compound, space group, case, theory, result, lab value
Sc2MgPd4Ga, P4/mmm, -, r2SCAN meta-GGA, spectral position of the reflectivity minimum 460 nm; reflectance at the dip 34 %, -
scheelite-type CaMoO4, I41/a, on the r2SCAN structure, GLLB-SC, calculated E_gap 5.54 eV, "band gap 3.87 eV (powder, optical band gap)"
iron trialuminide, P42/mnm, -, r2SCAN meta-GGA, average electron effective mass 1.20 m0, -
monoclinic Cu2SiS3, Cc, "temperature: 300, mass of: S, mass: 127.6", "Boltzmann equation in r²SCAN, with S's mass set to 127.6", "coherence fraction κ_C/(κ_P + κ_C) at 300 K from r2SCAN BTE calculations with one element's mass modified 3.38 %; four-phonon scattering fraction for heat-carrying modes at 300 K from the Boltzmann transport equation with r2SCAN and an altered atomic mass for one element 11.0 %; mean free path above which phonons carry half of the heat at 300 K (Boltzmann transport equation, r²SCAN, altered mass for one element) 122.7 nm; lattice thermal conductivity along the a axis at 300 K from the Boltzmann transport equation in r2SCAN with the atomic mass of one element changed 4.70 W/m·K; b-axis lattice thermal conductivity at 300 K (BTE, r2SCAN) with the atomic mass of one element changed 4.16 W/m·K; phonon thermal conductivity in the c direction at 300 K from the BTE with r2SCAN force constants and one element assigned a different mass 4.93 W/m·K", -
monoclinic hafnium trisulfide (001)/cubic bismuth stannate (110) interface, -, -, r²SCAN+rVV10 with HSE06 band edges, VBO (film − the substrate) -0.08 eV, -
indium niobate, C2/m, -, r2SCAN meta-GGA, number of 2p electrons per oxygen atom in filled states 4.9; DOS-weighted average of E − E_VBM over occupied O 2p states -2.07 eV, -
HfPtGa(11-20) surface, P-62c, -, r2SCAN meta-GGA, surface energy γ 2.03 J m⁻², -
Na3Mn2USe6, C2/m, -, r2SCAN meta-GGA, net magnetization 0.46 T, -